Simulation summary

We ran HSE06 on HfMoC2 in P63/mmc and found that its calculated band gap is 0.00 eV.
We ran optB86b-vdW+U+SOC on orthorhombic Zn3NiLa2 in Pmm2, no. 25 and found that its calculated band gap is 0.00 eV.
When ScIrH3 in Cmcm is calculated with HSE06, the calculated band gap is 0.00 eV.
We ran HSE06 on Cs2Ga2As2O7 in Imm2 and found that its calculated band gap is 4.91 eV.
We ran HSE06 on NiNTe in P21/c and found that its calculated band gap is 0.00 eV.
We ran r2SCAN+rVV10 on monoclinic AuLa3Te2 in C2/m, no. 12 and found that its calculated band gap is 0.00 eV.
When orthorhombic WCaSr2O6 in Pmmn, no. 59 is calculated with r2SCANh, the calculated band gap is 4.15 eV. In the lab, WCaSr2O6 (double perovskite, P21/c) shows a band gap of 3.51 eV (powder, optical gap quoted from earlier work).
When Fe6PtPdAg2 in P4mm (on the lattice of Fe6PtPdNi2) is calculated with HSE06, the calculated band gap is 0.00 eV.
We ran r2SCAN+rVV10 on monoclinic BiSeO2 in Pc, no. 7 and found that its calculated band gap is 1.47 eV.
When Ga3VO7 in R3m is calculated with HSE06, the calculated band gap is 5.00 eV.
When cubic CoPt7 in Fm-3m, no. 225 (in the unit cell of Ru7Co) is calculated with optB86b-vdW, the calculated band gap is 0.00 eV.
We ran PBEsol on a (110) film of InNiY2 (~7 Å thick, indexed on the ordered crystal's axes) and found that its calculated band gap is 0.00 eV.